Crystal, Space group, System, Method, Remark, Result, measured
orthorhombic Rb2ZnCl4(010)/rhombohedral RbYS2(10-14) interface, -, -, r2SCAN+rVV10, -, work of separation 0.33 J/m²; shortest distance across 2.85 Å; interface dipole 0.19 eV, -
tetragonal LaVO4, I41/amd, "+3% uniaxial strain along [001], other dimensions held", SCAN0, -, calculated band gap 5.46 eV, "unstrained LaVO4 (monoclinic monazite, P21/c): band gap = 3.4 eV (powder, 300 K, diffuse reflectance)"
monoclinic Fe(AsF3)2(AsF6)2, P21/c, -, r2SCAN+U+rVV10, -, elastic constant (C46) 0.4 GPa, -
"AlxGa1−xN (x = 0.9375)/AlxGa1−xN (x = 0.75) interface, (0001) orientation, at the in-plane lattice constant of GaN", -, -, HSE06 + SOC, -, electron barrier from the first layer into the second -0.323 eV; calculated first layer's gap 4.93 eV; calculated second layer's gap 4.54 eV, -
tetragonal YNpGe2O8, I-4m2, -, r2SCAN meta-GGA, -, nearest neighbours (Ge–O) 1.75 Å; nearest neighbours (Np–O) 2.21 Å; nearest neighbours (Y–O) 2.25 Å, -
Mn6InGaC2, Fm-3m, -, HSE06 hybrid DFT, -, density of states within about 0.4 eV of the Fermi level 0.179 states/eV per atom; spin polarisation near the Fermi level 22.14 %; largest spin moment on one atom 3.882 μB; energy of mixing from Mn3InC and Mn3GaC in the Pm-3m structure 1.411 meV/atom, -
monoclinic BaLa2WO7, P21/c, -, r2SCAN shifted to the HSE06 gap, -, refractive index at long wavelengths 2.12; electronic permittivity 4.50; refractive index at 589 nm 2.18; birefringence at long wavelengths 0.024; birefringence at 589 nm 0.028; Abbe number 28, -
tetragonal Ba2MnO2Cl2, I4/mmm, lattice parameters set to Sr2MnO2Cl2 values, DFT-LDA, -, density of states within about 0.2 eV of the Fermi level 0.323 states/eV per atom; spin polarisation near the Fermi level -73.33 %; largest spin moment on one atom 3.949 μB, -
trigonal PtNi3Cu2, P-3m1, -, EAM (force field), -, elastic constant C44 61.02 GPa; Poisson's ratio (Hill average) 0.330; longitudinal speed of sound in a polycrystal 4.797 km/s; transverse speed of sound in a polycrystal 2.416 km/s; elastic Debye temperature 358.4 K, -
tetragonal La2Pt4Ga3Si, P-4m2, -, r2SCAN meta-GGA, -, permittivity at 633 nm (ε1) -4.6; permittivity at 633 nm (ε2) 13, -
MgAl2SiN4, I-42m, Si vacancy, r2SCAN with HSE06 band edges, further charges may be stable, transition level above valence band (+4/+3) 0.47 eV; transition level below conduction band (+4/+3) 4.01 eV; transition level above valence band (+3/+2) 1.07 eV; transition level below conduction band (+3/+2) 3.41 eV; transition level above valence band (+2/-1) 1.94 eV; transition level below conduction band (+2/-1) 2.54 eV, -
tetragonal ordered AlAs0.5P0.5, P-4m2, antisite P on the Al sublattice, r2SCAN with HSE06 band edges, -, unpaired electrons (charge +2) 0.00; unpaired electrons (charge +1) 1; unpaired electrons (charge 0) 0.00, -
monoclinic Ag3CrCl2F6, C2/m, -, HSE06 hybrid DFT, -, sizes of the largest moments within atomic spheres (Cr) 1.82 μB; sizes of the largest moments within atomic spheres (Ag) 0.29 μB; sizes of the largest moments within atomic spheres (Cl) 0.15 μB, -
HgZn11Ga4S16Cl4, P-4, -, DD-RSH-CAM, -, calculated band gap by DD-RSH-CAM 3.45 eV, -
hexagonal Kr (krypton), P63/mmc, -, r2SCAN+D3(BJ), -, calculated smallest direct gap 8.046 eV, Kr (Fm-3m): band gap = 11.6 eV (exciton series limit in absorption and reflection)
trigonal LaPtSb, P3m1, -, r2SCAN+rVV10, -, unscreened plasma energy of free electrons 2.66 eV; least unscreened plasma energy over polarisations 2.35 eV; lowest plasmon 12.74 eV; sunlight absorbed by an opaque piece 55 %; daylight through a 10 nm film 32 %; width of hyperbolic range 0.00 eV, -
monoclinic hafnia, P21/c, Sn on the Hf site complexed with the O self-interstitial, PBE0, the host may rearrange around Sn_Hf–O_i(-4), transition level above valence band (-2/-4) 5.03 eV, -
orthorhombic Pd2HfSi, Cmcm, -, r2SCAN meta-GGA, -, elastic constant (C44) 69.0 GPa; elastic constant (C55) 100 GPa; elastic constant (C66) 67.7 GPa, -
monoclinic YAuS2, C2/c, -, HSE06 hybrid DFT, -, calculated band gap 2.30 eV, -
amorphous 27.1Al2O3·23.3Na2O·25.6SiO2·24.1ZrO2, -, -, r2SCAN+rVV10, a learned potential made the glass, density 3.088 g/cm³; Young's modulus 80.757 GPa; mean coordination of the cations 4.805; mean bond length 2.052 Å; formation energy -3.030 eV/atom, -
orthorhombic SrMgPdGa2, Imm2, -, r2SCAN meta-GGA, -, interband ε2 (0.5 eV) 46; interband ε2 (0.75 eV) 34; interband ε2 (1 eV) 25; interband ε2 (1.25 eV) 27; interband ε2 (1.5 eV) 26; interband ε2 (2 eV) 17, -
a-Ni63Ti21P16, -, -, r2SCAN meta-GGA, a learned potential made the glass, harmonic heat capacity (100 K) 0.249 J/(g K); harmonic heat capacity (150 K) 0.340 J/(g K); harmonic heat capacity (200 K) 0.390 J/(g K); harmonic heat capacity (250 K) 0.418 J/(g K); harmonic heat capacity (300 K) 0.435 J/(g K); harmonic heat capacity (400 K) 0.454 J/(g K), -
orthorhombic Sc6PS4, Cmcm, -, r2SCAN meta-GGA, -, permittivity at 633 nm (ε1) -5.2; permittivity at 633 nm (ε2) 10, -
MoP on Si(110), -, -, r2SCAN meta-GGA, -, interface energy 1.41 J/m², -